compound  space group  case  theory  result  experimental value
Cr2PdPt9  P4/mmm, no. 123  -  r2SCAN+SOC  orbital moment μL of Cr for spins parallel to the c axis 0.108 Bohr magnetons; Cr orbital magnetic moment (spin quantization axis along a) 0.117 Bohr magnetons  -
SrCaO4  P2/c  -  r²SCAN  volume 13.8 Å³/atom  -
SrCaInGa  F-43m, no. 216  -  r²SCAN  real part of the dielectric constant at a wavelength of 633 nm -11; optical dielectric constant (imaginary part, 633 nm) 9.3  -
K2Na3InO4  Pnnm, no. 58  -  r²SCAN  Vzz(In) 4.62 ×10²¹ V/m²; In-site field-gradient asymmetry parameter 0.79; unsigned quadrupole coupling constant (QCC) of In 86.2 MHz; highest In NQR frequency 13.6 MHz  -
Er3Si5/Si(111) contact, with Bi segregation  -  -  r²SCAN  interface energy 0.81 J/m²  -
Cd3HgO4  Pmn2_1, no. 31  (010)-oriented surface, thickness t = 12.7 Å  r²SCAN  surface electron affinity 5.63 eV  -
Ba2(BO3)Br  P-3m1, no. 164  antisite O on the Br sublattice  HSE06  (0/−) acceptor level above the valence band 1.52 eV; (0/−) acceptor level below the conduction band 3.37 eV  -
BaSbF5  Pbcm, no. 57  -  r²SCAN  volume 17.6 Å³/atom  volume 17.44 Å³/atom (diffraction)
Pa2O4F  R-3m, no. 166  -  r²SCAN  current spin polarisation P 100 %  -
RuIrPdPt  P4mm, no. 99  -  r²SCAN  platinum 5d occupation number per atom 8.9; centre of gravity of the occupied Pt 5d states with respect to the Fermi energy -3.66 eV  -
BaTbAgS3  C2/m, no. 12  -  r2SCAN+rVV10  effective mass of electrons 0.45 m₀  -
LaAgSn2Te4  P2/m  -  r2SCAN+rVV10  B/G ratio 2.42; longitudinal elastic wave velocity (vl) 3.38 km s⁻¹; S-wave velocity VS 1.75 km s⁻¹; average acoustic velocity 1.96 km s⁻¹; θD 184 K; κph,min 0.38 W/(m K)  -
Sc3ZrN3  I-43m, no. 217  -  r²SCAN  unsigned quadrupole coupling constant (QCC) of Zr 19.3 MHz; highest Zr NQR frequency 5.79 MHz; Vzz(N) -0.93 ×10²¹ V/m²; N-site field-gradient asymmetry parameter 0.23; unsigned quadrupole coupling constant (QCC) of N 0.458 MHz; highest N NQR frequency 0.370 MHz  -
PtS2  R-3m  interstitial H, in the growth that favours it most  r2SCAN+rVV10 with HSE06 band edges  formation energy at the VBM for charge state +1 0.39 eV; formation energy at the VBM for charge state 0 1.47 eV; formation energy at the VBM for charge state -1 2.89 eV  -
chalcopyrite AgGaSe2  -  -  WC  calculated bandgap 0.23 eV  band gap 1.77 eV (optical transmission edge)
Sr2LuSbO6  R-3, no. 148  -  r²SCAN  average Bader volume of Sr 16.6 Å^3; average Bader volume of Lu 11.3 Å^3; average Bader volume of Sb 8.7 Å^3; average Bader volume of O 14.1 Å^3  -